DFT results

elemental fluorine [Cmce, orthorhombic], at 2 GPa by PBEsol+D3(BJ) -> volume per atom 11.7 Å³/atom
copper nickel platinum oxide (CuNiPt2O6) [Cmmm, orthorhombic] by r2SCAN+U -> volume per atom 10.5 Å³/atom
Li4MnFeO6 [C2] by r2SCAN+U -> volume per atom 8.4 Å³/atom
spinel MgSc2Se4 [Fd-3m] by r²SCAN -> volume per atom 24.9 Å³/atom
LiCl·H2O [Pmma] by r2SCAN+rVV10 -> volume per atom 11.4 Å³/atom; vs measured: LiH2ClO (Cmcm): volume 11.10 Å³/atom (diffraction)
lanthanum manganese fluoride (LaMnF6) [P2_1/m, monoclinic] by r2SCAN+U -> volume per atom 13.5 Å³/atom
Cu2FeGeSe4 [Pmn2_1, orthorhombic] by r²SCAN -> volume per atom 21.7 Å³/atom
KNiH9C2O10 [P-1] by r2SCAN+U -> volume per atom 8.9 Å³/atom
NaCa2GdFe4Ti8O24 [Pm] by r2SCAN+U -> volume per atom 10.7 Å³/atom
thallium dysprosium sulfide (TlDyS2) [R-3m, rhombohedral] by r2SCAN+rVV10 -> volume per atom 25.7 Å³/atom
YRhAuCu [Pmmm] by HSE06 -> volume per atom 17.0 Å³/atom
cubic Zr2C [Fd-3m] by r²SCAN -> volume per atom 17.5 Å³/atom
lead cadmium tin selenide (PbCd2SnSe4) [Pmmm, orthorhombic] by PET-OMAD-S (machine-learned potential) -> volume per atom 24.8 Å³/atom
CSiWZr [R3m, rhombohedral] by SOGGA11 -> volume per atom 14.9 Å³/atom
Eu2HFCl2 [P-4m2], 1 + 1 superlattice by r²SCAN -> volume per atom 18.9 Å³/atom
cesium cerium cadmium selenide (CsCeCdSe3) [Cmcm, orthorhombic] by r2SCAN+D3 -> volume per atom 33.0 Å³/atom; vs measured: volume 32.91 Å³/atom (153 K, diffraction)
AgSSeY [Cmm2, orthorhombic] by MACE-MPA-0 (machine-learned potential) -> volume per atom 23.4 Å³/atom
yttrium molybdenum nitride (YMoN2) [Pnma, orthorhombic] by r²SCAN -> volume per atom 12.0 Å³/atom
Ba-Al-Sn compound BaAl2Sn2 [P4/nmm, tetragonal] by PBEsol -> volume per atom 26.7 Å³/atom
zinc-blende ZnSe by HSE06 -> volume per atom 23.2 Å³/atom; vs measured: volume 22.76 Å³/atom (diffraction)
Ba3ZrSn2O9 [P-3m1] by r²SCAN -> volume per atom 14.3 Å³/atom
Cu2SnSiO6 [Pmm2] by r2SCAN+D3(BJ) (remark: not the ground state) -> volume per atom 11.7 Å³/atom
Mn3Si [Fm-3m] by r²SCAN -> volume per atom 11.3 Å³/atom; vs measured: volume 11.71 Å³/atom (diffraction)
MnxGa1−xPd2 (x = 0.25) [Pnma, orthorhombic], randomly mixed alloy by r²SCAN -> volume per atom 14.7 Å³/atom